Q: What does DFT-PBEsol give for CdHg2SeTe2 [P3m1]?
A: The lowest optical phonon at the zone centre (negative if imaginary) is 20.89 cm⁻¹.

Q: What does DFT-r2SCAN give for the Sc-Ru-Cu compound Sc5RuCu4 [No. 123]?
A: The resistivity times mean free path along worst axis is 11.1 ×10⁻¹⁶ Ω m².

Q: What does r²SCAN+rVV10 give for Au2ScRuO6 [Imma]?
A: The magnetic moment is 0.00 μB per atom.

Q: What does r²SCAN+U give for FeOF [P42/m]?
A: The mean phonon frequency (Fe) is 257 cm-1, the mean phonon frequency (O) is 460 cm-1 and the mean phonon frequency (F) is 288 cm-1.

Q: What does HSEsol give for Cs24Sn7As2Te23 [P1]?
A: The formation energy is -0.96 eV per atom.

Task: estimate the DFT-r2SCAN result for BaPtV2O8 (barium platinum vanadium oxide) [No. 147] (T/K = 300).
Answer: frequency below which heat is carried in 100 nm grains (50%) 61 cm-1 and frequency below which heat is carried in 100 nm grains (90%) 345 cm-1

Task: estimate the r²SCAN with HSE06 band edges result for Ge vacancy in La3CuGeS7 [P63].
Answer: transition level above valence band (0/-2) 1.32 eV, transition level below conduction band (0/-2) 1.38 eV, transition level above valence band (-2/-4) 1.76 eV and transition level below conduction band (-2/-4) 0.94 eV

Measurements on PbSnO3 (Fd-3m) find a band gap of 2.8 eV (powder, UV-vis diffuse reflectance).
Q: What does DFT-HSE06 give for PbSnO3 [I4/mcm]?
A: The calculated smallest direct gap is 3.670 eV.

Q: What does r²SCAN+rVV10 give for Fr2Sc4O7 (francium scandium oxide) [No. 14]?
A: The density is 5.96 g/cm³ and the energy above competing phases is 25 meV/atom.

Q: What does r²SCAN+rVV10 with HSE06 band edges give for the Ca self-interstitial in SrCa2Te3 (strontium calcium telluride) [No. 71] (in the growth limit that most favours this defect) (remark: further charges may be stable)?
A: The formation energy with Fermi level in mid gap is 1.38 eV.

Task: estimate the DFT-HSE06 result for CsNa2Cd2Cl7 (cesium sodium cadmium chloride) [No. 139].
Answer: calculated least direct gap 4.25 eV and calculated band gap with spin-orbit coupling 3.81 eV

Task: estimate the r²SCAN+rVV10 result for Li2Pb3NpSe6 (lithium lead neptunium selenide) [No. 12].
Answer: electron mass (at 8° from c) 3.9 m_e, electron mass (along b) 5.5 m_e and electron mass (at 8° from the normal to the bc plane) 12 m_e

Q: What does vdW-DF3-opt2 give for beta-Na2S2 [No. 194]?
A: The calculated band gap is 1.16 eV.

Task: estimate the DFT-HSE06 result for Rb2Si2O5 [No. 215] (temperature: 300).
Answer: lattice thermal conductivity in its best direction at 300 K by the Boltzmann equation in HSE06 1.12 W/(m K), mean lattice thermal conductivity with one isotope of each element at 300 K by the Boltzmann equation in HSE06 1.14 W/(m K), share of the heat-carrying phonons' scattering that is by four-phonon collisions at 300 K by the Boltzmann equation in HSE06 13.7 %, free path beyond which half of the heat is carried at 300 K by the Boltzmann equation in HSE06 15.6 nm, lattice thermal conductivity along a at 300 K by the Boltzmann equation in HSE06 1.12 W/(m K) and lattice thermal conductivity along b at 300 K by the Boltzmann equation in HSE06 1.12 W/(m K)

Task: estimate the r²SCAN + spin-orbit coupling result for holes in BaCd2Ge2 [I4/mmm] (remark: The undoped crystal's own electrons and holes change the coefficient by 10 μV/K or more up to 10²¹ per cm³ at 300 K, up to 10²¹ at 600 K and up to 10²¹ at 900 K, and the second set's often at heavier doping and lower temperature too. Those values, of which some even have their sign reversed, hang on the overlap, and on giving electrons and holes the same relaxation time. r2SCAN can close a real gap).
Answer: Seebeck coefficient at 600 K (doping 1e+18 per cm³) -2 μV/K, Seebeck coefficient at 600 K (doping 1e+19 per cm³) -1 μV/K, Seebeck coefficient at 600 K (doping 1e+20 per cm³) 1 μV/K and Seebeck coefficient at 600 K (doping 1e+21 per cm³) 10 μV/K

Q: What does r²SCAN+rVV10 give for La2GeI2 [No. 166]?
A: The electron density of states mass is 2.6 m_e, the effective density of conduction states at 300 K is 1e+20 per cm³, the distance to the next conduction band is 1.55 eV, the hole mass is 1.2 m_e, the hole density of states mass is 6.4 m_e and the effective density of valence states at 300 K is 4.1e+20 per cm³.